Calculated properties

Crystal & Symmetry & Method & Remark & Result & experimental value \\
\hline
GaLa$_{3}$Te$_{2}$ & Fddd, no. 70 & r2SCAN & without scattering by electrons; metallic, and in good metals electrons carry most of the heat; the lattice part leaves out scattering by electrons, so may be too high & lattice thermal conductivity along a at 300 K by the Boltzmann equation in r2SCAN 8.78 W/(m K); lattice thermal conductivity along b at 300 K by the Boltzmann equation in r2SCAN 9.20 W/(m K); lattice thermal conductivity along c at 300 K by the Boltzmann equation in r2SCAN 7.47 W/(m K); mean lattice thermal conductivity with one isotope of each element at 300 K by the Boltzmann equation in r2SCAN 8.61 W/(m K); lattice thermal conductivity in its best direction at 300 K by the Boltzmann equation in r2SCAN 9.20 W/(m K) & - \\
spinel zinc rhodium oxide & - & r2SCAN & - & lattice thermal conductivity along a at 300 K by the Boltzmann equation in r2SCAN 52.38 W/(m K); lattice thermal conductivity along b at 300 K by the Boltzmann equation in r2SCAN 52.38 W/(m K); lattice thermal conductivity along c at 300 K by the Boltzmann equation in r2SCAN 52.38 W/(m K); free path beyond which half of the heat is carried at 300 K by the Boltzmann equation in r2SCAN 177.1 nm; mean lattice thermal conductivity with one isotope of each element at 300 K by the Boltzmann equation in r2SCAN 54.62 W/(m K); share of the heat-carrying phonons' scattering that is by four-phonon collisions in r2SCAN at 300 K 6.62 % & - \\
fluorite-type radium fluoride & - & r2SCAN & - & lattice thermal conductivity along a at 300 K by the Boltzmann equation in r2SCAN 8.64 W/(m K); lattice thermal conductivity along b at 300 K by the Boltzmann equation in r2SCAN 8.64 W/(m K); lattice thermal conductivity along c at 300 K by the Boltzmann equation in r2SCAN 8.64 W/(m K); free path beyond which half of the heat is carried at 300 K by the Boltzmann equation in r2SCAN 63.8 nm; mean lattice thermal conductivity with one isotope of each element at 300 K by the Boltzmann equation in r2SCAN 8.64 W/(m K); share of the heat-carrying phonons' scattering that is by four-phonon collisions at 300 K by the Boltzmann equation in r2SCAN 11.4 % & - \\
AlGaMgTe$_{4}$ & I$\bar{4}$, no. 82 & r²SCAN+rVV10 & - & lattice thermal conductivity along a at 300 K by the Boltzmann equation in r2SCAN 4.25 W/(m K); lattice thermal conductivity along b at 300 K by the Boltzmann equation in r2SCAN 4.25 W/(m K); lattice thermal conductivity along c at 300 K by the Boltzmann equation in r2SCAN 5.71 W/(m K); free path beyond which half of the heat is carried at 300 K by the Boltzmann equation in r2SCAN 82.5 nm; mean lattice thermal conductivity with one isotope of each element at 300 K by the Boltzmann equation in r2SCAN 4.85 W/(m K); share of the heat-carrying phonons' scattering that is by four-phonon collisions at 300 K by the Boltzmann equation in r2SCAN 9.0 % & - \\
SSeSn & P3m1, no. 156 & r²SCAN+rVV10 & - & lattice thermal conductivity along a at 300 K by the Boltzmann equation in r2SCAN 11.94 W/(m K); lattice thermal conductivity along b at 300 K by the Boltzmann equation in r2SCAN 11.94 W/(m K); lattice thermal conductivity along c at 300 K by the Boltzmann equation in r2SCAN 1.85 W/(m K); free path beyond which half of the heat is carried at 300 K by the Boltzmann equation in r2SCAN 54.1 nm; mean lattice thermal conductivity with one isotope of each element at 300 K by the Boltzmann equation in r2SCAN 8.71 W/(m K); share of the heat-carrying phonons' scattering that is by four-phonon collisions at 300 K by the Boltzmann equation in r2SCAN 4.8 % & - \\
Mg$_{2}$SSe$_{2}$Zn & Cmc2$_{1}$, no. 36 & r2SCAN & - & lattice thermal conductivity along a at 300 K by the Boltzmann equation in r2SCAN 9.84 W/(m K); lattice thermal conductivity along b at 300 K by the Boltzmann equation in r2SCAN 10.83 W/(m K); lattice thermal conductivity along c at 300 K by the Boltzmann equation in r2SCAN 11.17 W/(m K); free path beyond which half of the heat is carried at 300 K by the Boltzmann equation in r2SCAN 143.5 nm; mean lattice thermal conductivity with one isotope of each element at 300 K by the Boltzmann equation in r2SCAN 11.03 W/(m K); share of the heat-carrying phonons' scattering that is by four-phonon collisions at 300 K by the Boltzmann equation in r2SCAN 10.8 % & - \\
CuGaSTe & Cc, no. 9 & r2SCAN & - & lattice thermal conductivity along a at 300 K by the Boltzmann equation in r2SCAN 8.01 W/(m K); lattice thermal conductivity along b at 300 K by the Boltzmann equation in r2SCAN 7.06 W/(m K); lattice thermal conductivity along c at 300 K by the Boltzmann equation in r2SCAN 8.65 W/(m K); free path beyond which half of the heat is carried at 300 K by the Boltzmann equation in r2SCAN 149.5 nm; mean lattice thermal conductivity with one isotope of each element at 300 K by the Boltzmann equation in r2SCAN 8.12 W/(m K); share of the heat-carrying phonons' scattering that is by four-phonon collisions at 300 K by the Boltzmann equation in r2SCAN 11.7 % & - \\
IInO$_{6}$Sr & P$\bar{3}$1c, no. 163 & r2SCAN & - & lattice thermal conductivity along a at 300 K by the Boltzmann equation in r2SCAN 6.06 W/(m K); lattice thermal conductivity along b at 300 K by the Boltzmann equation in r2SCAN 6.06 W/(m K); lattice thermal conductivity along c at 300 K by the Boltzmann equation in r2SCAN 3.26 W/(m K); free path beyond which half of the heat is carried at 300 K by the Boltzmann equation in r2SCAN 38.8 nm; mean lattice thermal conductivity with one isotope of each element at 300 K by the Boltzmann equation in r2SCAN 5.14 W/(m K); share of the heat-carrying phonons' scattering that is by four-phonon collisions at 300 K by the Boltzmann equation in r2SCAN 5.6 % & - \\
defect chalcopyrite ZnGa2S4 & I-4 & r2SCAN & - & lattice thermal conductivity along a at 300 K by the Boltzmann equation in r2SCAN 13.70 W/(m K); lattice thermal conductivity along b at 300 K by the Boltzmann equation in r2SCAN 13.70 W/(m K); lattice thermal conductivity along c at 300 K by the Boltzmann equation in r2SCAN 18.30 W/(m K); free path beyond which half of the heat is carried at 300 K by the Boltzmann equation in r2SCAN 177.9 nm; mean lattice thermal conductivity with one isotope of each element at 300 K by the Boltzmann equation in r2SCAN 15.75 W/(m K); share of the heat-carrying phonons' scattering that is by four-phonon collisions at 300 K by the Boltzmann equation in r2SCAN 7.5 % & - \\
AlGaMgO$_{4}$ & Imma, no. 74 & r2SCAN & - & lattice thermal conductivity along a at 300 K by the Boltzmann equation in r2SCAN 27.56 W/(m K); lattice thermal conductivity along b at 300 K by the Boltzmann equation in r2SCAN 23.10 W/(m K); lattice thermal conductivity along c at 300 K by the Boltzmann equation in r2SCAN 22.99 W/(m K); free path beyond which half of the heat is carried at 300 K by the Boltzmann equation in r2SCAN 150.5 nm; mean lattice thermal conductivity with one isotope of each element at 300 K by the Boltzmann equation in r2SCAN 24.92 W/(m K); share of the heat-carrying phonons' scattering that is by four-phonon collisions at 300 K by the Boltzmann equation in r2SCAN 2.0 % & - \\
3R-AgO$_{2}$Sc & - & r2SCAN & - & lattice thermal conductivity along a at 300 K by the Boltzmann equation in r2SCAN 21.28 W/(m K); lattice thermal conductivity along b at 300 K by the Boltzmann equation in r2SCAN 21.28 W/(m K); lattice thermal conductivity along c at 300 K by the Boltzmann equation in r2SCAN 29.29 W/(m K); free path beyond which half of the heat is carried at 300 K by the Boltzmann equation in r2SCAN 48.1 nm; mean lattice thermal conductivity with one isotope of each element at 300 K by the Boltzmann equation in r2SCAN 24.09 W/(m K); share of the heat-carrying phonons' scattering that is by four-phonon collisions at 300 K by the Boltzmann equation in r2SCAN 15.9 % & - \\
orthorhombic magnesium silicon nitride & Pna2$_{1}$, no. 33 & r²SCAN+rVV10 & - & lattice thermal conductivity along a at 300 K by the Boltzmann equation in r2SCAN 54.49 W/(m K); lattice thermal conductivity along b at 300 K by the Boltzmann equation in r2SCAN 62.59 W/(m K); lattice thermal conductivity along c at 300 K by the Boltzmann equation in r2SCAN 61.83 W/(m K); free path beyond which half of the heat is carried at 300 K by the Boltzmann equation in r2SCAN 221.0 nm; mean lattice thermal conductivity with one isotope of each element at 300 K by the Boltzmann equation in r2SCAN 62.49 W/(m K); share of the heat-carrying phonons' scattering that is by four-phonon collisions at 300 K by the Boltzmann equation in r2SCAN 2.0 % & thermal conductivity = 23 W/(m K) (polycrystal, 300 K) \\
CdInAlS4 & I-4 & r²SCAN+rVV10 & - & lattice thermal conductivity along a at 300 K by the Boltzmann equation in r2SCAN 5.83 W/(m K); lattice thermal conductivity along b at 300 K by the Boltzmann equation in r2SCAN 5.83 W/(m K); lattice thermal conductivity along c at 300 K by the Boltzmann equation in r2SCAN 6.69 W/(m K); free path beyond which half of the heat is carried at 300 K by the Boltzmann equation in r2SCAN 122.3 nm; mean lattice thermal conductivity with one isotope of each element at 300 K by the Boltzmann equation in r2SCAN 6.20 W/(m K); share of the heat-carrying phonons' scattering that is by four-phonon collisions at 300 K by the Boltzmann equation in r2SCAN 12.7 % & - \\
CdCu$_{2}$S$_{3}$SeSn & Cm, no. 8 & r²SCAN+rVV10 & - & lattice thermal conductivity along a at 300 K by the Boltzmann equation in r2SCAN 5.83 W/(m K); lattice thermal conductivity along b at 300 K by the Boltzmann equation in r2SCAN 5.08 W/(m K); lattice thermal conductivity along c at 300 K by the Boltzmann equation in r2SCAN 4.94 W/(m K); free path beyond which half of the heat is carried at 300 K by the Boltzmann equation in r2SCAN 150.2 nm; mean lattice thermal conductivity with one isotope of each element at 300 K by the Boltzmann equation in r2SCAN 5.23 W/(m K); share of the heat-carrying phonons' scattering that is by four-phonon collisions at 300 K by the Boltzmann equation in r2SCAN 19.2 % & - \\
Al2BiSb & I-42d & r²SCAN+rVV10 & - & lattice thermal conductivity along a at 300 K by the Boltzmann equation in r2SCAN 18.95 W/(m K); lattice thermal conductivity along b at 300 K by the Boltzmann equation in r2SCAN 18.95 W/(m K); lattice thermal conductivity along c at 300 K by the Boltzmann equation in r2SCAN 16.86 W/(m K); free path beyond which half of the heat is carried at 300 K by the Boltzmann equation in r2SCAN 321.9 nm; mean lattice thermal conductivity with one isotope of each element at 300 K by the Boltzmann equation in r2SCAN 18.35 W/(m K); share of the heat-carrying phonons' scattering that is by four-phonon collisions at 300 K by the Boltzmann equation in r2SCAN 15.0 % & - \\
skutterudite Ge$_{3}$Ir$_{2}$S$_{3}$ & - & r2SCAN & - & lattice thermal conductivity along a at 300 K by the Boltzmann equation in r2SCAN 13.94 W/(m K); lattice thermal conductivity along b at 300 K by the Boltzmann equation in r2SCAN 13.94 W/(m K); lattice thermal conductivity along c at 300 K by the Boltzmann equation in r2SCAN 14.63 W/(m K); free path beyond which half of the heat is carried at 300 K by the Boltzmann equation in r2SCAN 202.2 nm; mean lattice thermal conductivity with one isotope of each element at 300 K by the Boltzmann equation in r2SCAN 14.34 W/(m K); share of the heat-carrying phonons' scattering that is by four-phonon collisions at 300 K by the Boltzmann equation in r2SCAN 2.0 % & - \\
In$_{2}$PSb & I$\bar{4}$2d, no. 122 & r²SCAN+rVV10 & - & lattice thermal conductivity along a at 300 K by the Boltzmann equation in r2SCAN 13.65 W/(m K); lattice thermal conductivity along b at 300 K by the Boltzmann equation in r2SCAN 13.65 W/(m K); lattice thermal conductivity along c at 300 K by the Boltzmann equation in r2SCAN 12.87 W/(m K); free path beyond which half of the heat is carried at 300 K by the Boltzmann equation in r2SCAN 391.2 nm; mean lattice thermal conductivity with one isotope of each element at 300 K by the Boltzmann equation in r2SCAN 13.43 W/(m K); share of the heat-carrying phonons' scattering that is by four-phonon collisions at 300 K by the Boltzmann equation in r2SCAN 16.5 % & - \\
ZnPt3O6 & Cmmm & r2SCAN & - & lattice thermal conductivity along a at 300 K by the Boltzmann equation in r2SCAN 21.60 W/(m K); lattice thermal conductivity along b at 300 K by the Boltzmann equation in r2SCAN 16.79 W/(m K); lattice thermal conductivity along c at 300 K by the Boltzmann equation in r2SCAN 27.38 W/(m K); free path beyond which half of the heat is carried at 300 K by the Boltzmann equation in r2SCAN 124.7 nm; mean lattice thermal conductivity with one isotope of each element at 300 K by the Boltzmann equation in r2SCAN 22.27 W/(m K); share of the heat-carrying phonons' scattering that is by four-phonon collisions at 300 K by the Boltzmann equation in r2SCAN 10.6 % & - \\
Sr3CaO4 & Cmmm & r2SCAN & - & lattice thermal conductivity along a at 300 K by the Boltzmann equation in r2SCAN 7.08 W/(m K); lattice thermal conductivity along b at 300 K by the Boltzmann equation in r2SCAN 6.28 W/(m K); lattice thermal conductivity along c at 300 K by the Boltzmann equation in r2SCAN 7.37 W/(m K); free path beyond which half of the heat is carried at 300 K by the Boltzmann equation in r2SCAN 51.0 nm; mean lattice thermal conductivity with one isotope of each element at 300 K by the Boltzmann equation in r2SCAN 6.93 W/(m K); share of the heat-carrying phonons' scattering that is by four-phonon collisions at 300 K by the Boltzmann equation in r2SCAN 10.0 % & - \\